## Bi₂Hf₃Zr₂ (space group C2/m)
r2SCAN meta-GGA results
bulk modulus K: 103 GPa

## AgCaPdSr (space group Amm2)
r2SCAN meta-GGA results
bulk modulus K: 41 GPa

## FeIn₅Ti (space group P4/mmm)
r2SCAN meta-GGA results
bulk modulus K: 70 GPa

## Nb₅Ta₆Ti (space group Immm)
r2SCAN meta-GGA results
bulk modulus K: 183 GPa

## MoNb₂Rh (space group P4/mmm)
r2SCAN meta-GGA results
bulk modulus K: 227 GPa

## TaNbPt2Pd8 (space group C2/m)
MACE-MPA-0 (machine-learned potential) results
bulk modulus K: 194 GPa

## double perovskite Ba₂IrO₆Y
r2SCAN meta-GGA results
bulk modulus K: 153 GPa

## FeMn₃Ta₂ (space group R3̄m)
r2SCAN meta-GGA results
bulk modulus K: 175 GPa

## geikielite (MgO₃Ti) (space group R3̄)
PBEsol, Reuss's bound at 300 K, on the crystal relaxed again in that results
bulk modulus K: 162 GPa
experiment: bulk modulus = 161 GPa (single crystal, high-pressure single-crystal X-ray diffraction)

## DyPd2Ge (space group Pnma)
r2SCAN meta-GGA results
bulk modulus K: 129 GPa

## GaIn₃Sr₂ (space group Cm)
r2SCAN meta-GGA results
bulk modulus K: 41 GPa

## CeOPZn (space group R3̄m)
r2SCAN meta-GGA results
bulk modulus K: 97 GPa

## AsCd₂Cl₂ (space group P2₁/c)
r2SCAN+rVV10 results
bulk modulus K: 40 GPa

## Fe₃Ga₂Li₃Se₈ (space group P4̄)
r2SCAN meta-GGA results
bulk modulus K: 45 GPa

## Ca₂Ir₃Mn (space group R3̄m)
r2SCAN meta-GGA results
bulk modulus K: 137 GPa

## Cs5AgS2 (space group P21/c)
r2SCAN meta-GGA results
bulk modulus K: 9 GPa

## Fe5PdPt6 (space group Immm)
EAM (force field) results
bulk modulus K: 229 GPa

## C₂Fe₄Mn₃Si₂V₃ (space group F4̄3m)
r2SCAN meta-GGA results
bulk modulus K: 169 GPa

## NbTa (space group Pm3̄m)
r2SCAN meta-GGA results
bulk modulus K: 189 GPa

## H₃LiZn (space group R3̄c)
optB88-vdW results
bulk modulus K: 25 GPa

## F₁₅Hf₃In (space group R3̄c)
r2SCAN meta-GGA results
bulk modulus K: 105 GPa

## Ga₂MnNiSr (space group C2)
PET-OMat-S (machine-learned potential) results
bulk modulus K: 47 GPa

## Au₄Ca₂Ga₃Ge (space group P4̄m2)
r2SCAN meta-GGA results
bulk modulus K: 84 GPa

## Fe₂GeO₅ (space group Cmcm)
r2SCAN+U results
bulk modulus K: 196 GPa

## MgScIrNi (space group F-43m)
r2SCAN meta-GGA results
bulk modulus K: 137 GPa

## AlAs₂CsLi₄S (space group Cmce)
r2SCAN+rVV10 results
bulk modulus K: 32 GPa

## GaOSc₃ (space group Pm3̄m)
r2SCAN meta-GGA results
bulk modulus K: 113 GPa

## Ti2Co2GeTe (space group I-42d)
r2SCAN meta-GGA results
bulk modulus K: 158 GPa

## Cl₅IP₃Rh₃ (space group P31m)
MACE-MPA-0+D3(BJ) (machine-learned potential) results
bulk modulus K: 36 GPa

## As₂In₄PSb (space group I4̄)
GGA-PBEsol results
bulk modulus K: 54 GPa

## ISbTe (space group P3m1)
r2SCAN+rVV10 results
bulk modulus K: 22 GPa

## CoNi₂W (space group I4/mmm)
r2SCAN meta-GGA results
bulk modulus K: 259 GPa